{"formula": "F3Li7O6V2", "sg": "C2/m, No. 12", "xc": "harmonic phonons (r2SCAN+U, with PBEsol+U's Born charges)", "phonon entropy at 298 K calculated with r²SCAN+U [J/(mol K)]": 284, "r2SCAN+U harmonic constant-volume heat capacity at 298 K [J/(mol K)]": 342, "lowest vibrational frequency among modes that double the unit cell (r2SCAN with Hubbard U, negative for an unstable mode) [cm-1]": 43, "ratio of upper to lower edge of the lowest phonon band gap (r2SCAN+U, 1 if no gap)": 1, "r2SCAN+U maximum zone-center phonon frequency without the nonanalytic correction [cm-1]": 751, "frequency of the most unstable phonon mode from r²SCAN+U (negative, or 0 if all modes are stable) [cm-1]": 0}
{"formula": "Ca3O12Si3V2 garnet", "xc": "harmonic phonons (r2SCAN+U, with PBEsol+U's Born charges)", "phonon entropy at 298 K calculated with r²SCAN+U [J/(mol K)]": 290, "r2SCAN+U harmonic constant-volume heat capacity at 298 K [J/(mol K)]": 342, "lowest vibrational frequency among modes that double the unit cell (r2SCAN with Hubbard U, negative for an unstable mode) [cm-1]": 110, "ratio of upper to lower edge of the lowest phonon band gap (r2SCAN+U, 1 if no gap)": 1.2, "frequency of the most unstable phonon mode from r²SCAN+U (negative, or 0 if all modes are stable) [cm-1]": 0, "lowest optical phonon frequency at Γ from r2SCAN+U (negative if imaginary) [cm-1]": 135}
{"formula": "Cr3O14P4", "sg": "P-1, No. 2", "xc": "harmonic phonons (r2SCAN+U, with PBEsol+U's Born charges)", "phonon entropy at 298 K calculated with r²SCAN+U [J/(mol K)]": 298, "r2SCAN+U harmonic constant-volume heat capacity at 298 K [J/(mol K)]": 330, "lowest vibrational frequency among modes that double the unit cell (r2SCAN with Hubbard U, negative for an unstable mode) [cm-1]": 54, "ratio of upper to lower edge of the lowest phonon band gap (r2SCAN+U, 1 if no gap)": 1.01, "r2SCAN+U maximum zone-center phonon frequency without the nonanalytic correction [cm-1]": 1298, "frequency of the most unstable phonon mode from r²SCAN+U (negative, or 0 if all modes are stable) [cm-1]": 0}
{"formula": "CrO2", "sg": "Pbcn", "xc": "r2SCAN+U, harmonic", "phonon entropy at 298 K calculated with r²SCAN+U [J/(mol K)]": 41.1, "lowest vibrational frequency among modes that double the unit cell (r2SCAN with Hubbard U, negative for an unstable mode) [cm-1]": 83, "ratio of upper to lower edge of the lowest phonon band gap (r2SCAN+U, 1 if no gap)": 1.02, "r2SCAN+U maximum zone-center phonon frequency without the nonanalytic correction [cm-1]": 646, "frequency of the most unstable phonon mode from r²SCAN+U (negative, or 0 if all modes are stable) [cm-1]": 0, "lowest optical phonon frequency at Γ from r2SCAN+U (negative if imaginary) [cm-1]": 155, "expt.": "CrO2 (P42/mnm): standard entropy = 51 J/(mol K) (298 K), highest zone-centre phonon = 682 cm⁻¹ (polarized Raman spectroscopy)"}
{"formula": "AgCu2O10S2", "sg": "P-1, No. 2", "xc": "r2SCAN+U, harmonic", "phonon entropy at 298 K calculated with r²SCAN+U [J/(mol K)]": 320, "lowest vibrational frequency among modes that double the unit cell (r2SCAN with Hubbard U, negative for an unstable mode) [cm-1]": 7, "ratio of upper to lower edge of the lowest phonon band gap (r2SCAN+U, 1 if no gap)": 1.2, "r2SCAN+U maximum zone-center phonon frequency without the nonanalytic correction [cm-1]": 1212, "frequency of the most unstable phonon mode from r²SCAN+U (negative, or 0 if all modes are stable) [cm-1]": 0, "lowest optical phonon frequency at Γ from r2SCAN+U (negative if imaginary) [cm-1]": 7}
{"formula": "CoMoO3(SeO3)·H2O", "sg": "P-1, No. 2", "xc": "harmonic phonons (r2SCAN+U, with PBEsol+U's Born charges)", "phonon entropy at 298 K calculated with r²SCAN+U [J/(mol K)]": 212, "r2SCAN+U harmonic constant-volume heat capacity at 298 K [J/(mol K)]": 199, "lowest vibrational frequency among modes that double the unit cell (r2SCAN with Hubbard U, negative for an unstable mode) [cm-1]": 30, "ratio of upper to lower edge of the lowest phonon band gap (r2SCAN+U, 1 if no gap)": 1.05, "r2SCAN+U maximum zone-center phonon frequency without the nonanalytic correction [cm-1]": 3435, "frequency of the most unstable phonon mode from r²SCAN+U (negative, or 0 if all modes are stable) [cm-1]": 0}
{"formula": "Cu3Mo2O9", "sg": "P-1, No. 2", "xc": "harmonic phonons (r2SCAN+U, with PBEsol+U's Born charges)", "phonon entropy at 298 K calculated with r²SCAN+U [J/(mol K)]": 309, "r2SCAN+U harmonic constant-volume heat capacity at 298 K [J/(mol K)]": 263, "lowest vibrational frequency among modes that double the unit cell (r2SCAN with Hubbard U, negative for an unstable mode) [cm-1]": 41, "ratio of upper to lower edge of the lowest phonon band gap (r2SCAN+U, 1 if no gap)": 1.02, "r2SCAN+U maximum zone-center phonon frequency without the nonanalytic correction [cm-1]": 968, "frequency of the most unstable phonon mode from r²SCAN+U (negative, or 0 if all modes are stable) [cm-1]": 0}
{"formula": "BO9V5", "sg": "Cmc2_1, No. 36", "xc": "harmonic phonons (r2SCAN+U, with PBEsol+U's Born charges)", "phonon entropy at 298 K calculated with r²SCAN+U [J/(mol K)]": 246, "r2SCAN+U harmonic constant-volume heat capacity at 298 K [J/(mol K)]": 262, "lowest vibrational frequency among modes that double the unit cell (r2SCAN with Hubbard U, negative for an unstable mode) [cm-1]": 60, "ratio of upper to lower edge of the lowest phonon band gap (r2SCAN+U, 1 if no gap)": 1.01, "r2SCAN+U maximum zone-center phonon frequency without the nonanalytic correction [cm-1]": 1352, "frequency of the most unstable phonon mode from r²SCAN+U (negative, or 0 if all modes are stable) [cm-1]": 0}